First-principles data

- CaLaAg3 (Cmcm): r²SCAN imaginary part of the interband dielectric function at 0.5 eV 89, imaginary part of the interband dielectric function at 0.75 eV 63, imaginary part of the interband dielectric function at 1 eV 39, imaginary part of the interband dielectric function at 1.25 eV 21, imaginary part of the interband dielectric function at 1.5 eV 14, imaginary part of the interband dielectric function at 2 eV 8.3
- YScO3 (R3c): LDA heat of formation -3.92 eV per atom
- Fe3(P2O7)2 (P1): r²SCAN+U magnetic moment per atom 0.19 Bohr magnetons per atom
- Ta4FeSi3 (I4/mcm): r²SCAN density of states at the Fermi level with spin-orbit coupling 0.36 per eV per atom, cohesive energy with SOC 6.63 eV per atom
- Na6OBr4 (R-3c): HSE06 calculated minimum direct band gap 3.19 eV, calculated band gap with SOC 3.19 eV
- wurtzite BeSe (P63mc), interstitial Li, in the growth that favours it most: r²SCAN with HSE06 band edges ΔHf (EF = E_VBM + Eg/2) 1.52 eV
- sulvanite Cu3NbS4 (P-43m): r²SCANh unit-cell parameter a 5.498 Å; vs experiment: a = 5.501 Å (powder XRD)
- C16H22N2O5 (P1): r²SCAN+rVV10 splitting of the top two valence bands 0.32 eV
- chalcostibite CuSbS2 (Pnma), +3.6% uniaxial strain along [100], other dimensions held: HSE06 calculated VBM–CBM gap 1.64 eV; vs experiment: CuSbS2 (Pnma): optical gap = 1.5 eV (surface oxidised to antimony oxide, optical measurements)
- CuB3S4 (C2/m), (110) face: r²SCAN surface energy γ 0.63 J m⁻²
- Gd4N2S3 (C2/m): r²SCAN critical temperature for antiferromagnetic order 7.9 K, mean-field ordering temperature 14 K, Curie-Weiss temperature θCW -22 K
- Zr3Ti2Ir3 (P6_3/mcm): r²SCAN density of electronic states at εF 0.82 per eV per atom
- Ti4VS8 (R-3m): r²SCAN bulk modulus K 62 GPa
- La2MgCrO6 (P-1): r²SCAN+U elastic shear modulus 74.4 GPa, Young modulus 194 GPa, Poisson's ratio σ 0.30, mass density 6.35 g cm⁻³, bulk modulus 165 GPa, universal anisotropy index (5G_V/GR + KV/KR − 6) 1.3
- BiInO3 (Pna21), Bi on In's site: HSE06 (remark: further charges may be stable) E(0/2+) - E_VBM 1.27 eV, E_CBM - E(0/2+) 2.91 eV
- Np2PuO6 (Immm): r²SCAN shifted to the HSE06 gap zero-frequency electronic refractive index 2.37, ε∞ 5.62, 589 nm refractive index 2.69, long-wavelength birefringence 0.150, optical birefringence at 589 nm 0.430, absorption threshold for vertical transitions at α = 1 μm⁻¹ 2.31 eV
- Ga5P3Se3 (Pmm2), P vacancy, site 1c at 0.5 0 0.75, in the growth that favours it most: r²SCAN with HSE06 band edges (remark: further charges may be stable) charge-state 0 formation energy (EF at the VB maximum) 2.88 eV, charge-state -1 formation energy (EF at the VB maximum) 3.24 eV, charge-state -2 formation energy (EF at the VB maximum) 4.70 eV, charge-state -3 formation energy (EF at the VB maximum) 6.18 eV
- Cs2SnAs2 (Ibam), electrons in the conduction band: r²SCAN + spin-orbit coupling S (900 K, doping 1e+18 cm⁻³) -756 μV/K, S (900 K, doping 1e+19 cm⁻³) -566 μV/K, S (900 K, doping 1e+20 cm⁻³) -367 μV/K, S (900 K, doping 1e+21 cm⁻³) -166 μV/K
- Sr2Ru2O7 (Fd-3m): r²SCAN bulk modulus K 162 GPa
- AgCuZnGeTe4 (I-4), +1.5% (001) biaxial strain, out-of-plane dimension fixed: MACE-MPA-0 (machine-learned potential) lowest optical-branch frequency at the BZ center (negative for an imaginary mode) 41.83 cm^-1
- SrCaSi (Pnma): a fit to the RPA's screening (on r²SCAN's bands) range-separation parameter of the model dielectric function 1.15 Å⁻¹
- ScHf5 (P-62m), (20-21) face: r²SCAN surface energy γ 2.09 J m⁻²
- Mg2RhGeSi (C2/m): r²SCAN Rh-4d N(EF) per eV per Rh atom 0.33, Ge-4s N(EF) per eV per Ge atom 0.022, Ge-4p N(EF) per eV per Ge atom 0.38, Si-3p N(EF) per eV per Si atom 0.28
- Li2Mn3PuS6 (C2/m): r²SCAN average Bader volume per Li atom 3.8 Å3, average Bader volume per Mn atom 11.2 Å3, average Bader volume per Pu atom 18.5 Å3, average Bader volume per S atom 26.4 Å3
- Cu3TaSe2S2 (Cmm2): r²SCAN Cu 3d orbital occupancy per atom 9.7, centroid of the occupied Cu 3d PDOS (E_VBM = 0) -2.15 eV, Ta 5d orbital occupancy per atom 4.0, Se 4p orbital occupancy per atom 4.6, centroid of the occupied Se 4p PDOS (E_VBM = 0) -3.19 eV, S 3p orbital occupancy per atom 4.6
- Y2TiIr2 (C2/c): r²SCAN imaginary part of the interband dielectric function at 0.5 eV 74, imaginary part of the interband dielectric function at 0.75 eV 53, imaginary part of the interband dielectric function at 1 eV 34, imaginary part of the interband dielectric function at 1.25 eV 27, imaginary part of the interband dielectric function at 1.5 eV 23, imaginary part of the interband dielectric function at 2 eV 18
- SrMo2O5(SeO3)2 (P-1): r²SCAN+rVV10 and r²SCAN Froehlich coupling parameter of the electron polaron 6.80, Fröhlich polaron coupling constant for holes 4.16, Eb (hole polaron) 272 meV, polaron effective mass mp* (holes) 8.0 m0, ⟨ħω_LO⟩ 61 meV
- LiMg2Bi2 (C2/m): r²SCAN+rVV10, from the Fermi surface average Drude plasma frequency 4.29 eV
- SrHf(AsO4)2 (P-3): r²SCAN average volume per atom 15.0 Å^3/atom
- TiAu3Zn (C2/m): r²SCAN principal EFG component Vzz at the Ti site 0.63 ×10²¹ V/m², titanium electric field gradient (EFG) asymmetry parameter 0.27, unsigned quadrupole coupling constant (QCC) of Ti 3.74 MHz, highest Ti NQR frequency 0.796 MHz, principal EFG component Vzz at the Zn site 2.00 ×10²¹ V/m², zinc electric field gradient (EFG) asymmetry parameter 0.29
- Sc3Ni8In (R3m): r²SCAN Sc 3d orbital occupancy per atom 2.0, occupied Sc 3d band center relative to the Fermi level -2.41 eV, Ni 3d orbital occupancy per atom 8.9, occupied Ni 3d band center relative to the Fermi level -2.04 eV, In 5s orbital occupancy per atom 1.3, occupied In 5s band center relative to the Fermi level -6.73 eV
- SrAgO2 (P4/mmm): HSE06 heat of formation -1.39 eV per atom